Computed values

Crystal  Symmetry  Case  experiment  Theory  Remark  Result
Ir2 Mg1  P6₃/mmc  -  -  a learned potential, quasi-harmonic to first order, on a structure that the potential relaxed and DFT didn't  -  direction-averaged linear CTE at 300 K (MLIP) 7.3 ppm/°C; linear thermal expansivity α averaged over 300–1000 K with a machine-learned force field 7.6 ppm/°C; mean Grüneisen constant at 300 K using a machine-learned force field 1.89; thermal pressure coefficient αK_T at 300 K (MLIP) 4.62 MPa/K; MLIP-predicted coefficient of thermal expansion αa at 300 K 7.5 ppm/°C; b-axis CTE at 300 K (ML potential) 7.5 ppm/°C
VH  I-4m2  -  -  r2SCAN  -  largest atomic magnetic moment 1.05 Bohr magnetons; volume magnetization μ0M 0.00 T; abs(P(EF)) 0.0 %; E(lowest non-FM order) − E(FM) -348 meV per magnetic atom
lithium hexafluoroaluminate (Li₃AlF₆)  C2  -  -  PBEsol  -  ε(0) 7.1
gallium selenide (GaSe)  -  sheet  -  HSE06  -  theoretical lowest direct band-gap energy E_dir 3.105 eV
Li1 Pd2 Sn1  Fm-3m  -  a = 6.26 Å (cubic, X-ray diffraction)  PBEsol  -  a 6.252 Å; crystallographic density Dx 9.201 g/cc; mean NN distance 2.707 Å
Mo1 Ni3 O6  C2  -  -  r2SCAN+U  the magnetic order is undecided  largest atomic magnetic moment 1.69 Bohr magnetons; volume magnetization μ0M 0.21 T; E(lowest non-FM order) − E(FM) -31.5 meV per magnetic atom
Fe2 K2 Rb1 S4  Cmcm  -  -  r2SCAN  -  crystallographic density Dx 2.83 g/cc; cohesive energy 3.70 eV atom⁻¹
CaMn3V4O12  C2/m  -  -  r2SCAN+U  -  average volume per atom 10.2 A^3/atom
SrZnSb2  P21/m  -  SrZnSb2 (Pnma): volume = 28.08 Å³/atom (diffraction)  r2SCAN+rVV10  -  average volume per atom 27.6 A^3/atom
Ag1 Ba2 I2 S2  I4/mmm  -  -  r2SCAN  -  Drude plasma frequency calculated with r2SCAN 2.43 eV; r2SCAN resistivity of a square wire of width 8 nm at 300 K 40.2 μΩ cm; r2SCAN electron-phonon resistivity at 77 K in the Ziman approximation 5.59 μΩ cm; phonon-limited (1/ρ)(dρ/dT) at T = 300 K 0.39 % per K; τ_Drude (300 K, r2SCAN) 17.5 fs; maximum-to-minimum directional resistivity ratio from the r²SCAN functional 636.15
Ge3 Na2 P3  C2/m  -  -  r2SCAN  -  r2SCAN coherence fraction κC/(κP + κC) at 300 K 10 %; κph anisotropy ratio (max/min, 300 K, r2SCAN-BTE) 8.20; worst-direction phonon thermal conductivity kph at 300 K (Boltzmann transport, r2SCAN) 0.42 W/(m K); mean relative phonon linewidth at 300 K (r2SCAN) 3.4 %; highest principal lattice thermal conductivity (LTC) at 300 K from an r2SCAN phonon BTE calculation 3.42 W/(m K); phonon mean free path at 50% cumulative lattice thermal conductivity at 300 K (BTE, r2SCAN) 14.9 nm
AgGaSiSe4  Pc  -  -  r2SCAN+rVV10  -  net spin moment 0.00 μ_B/atom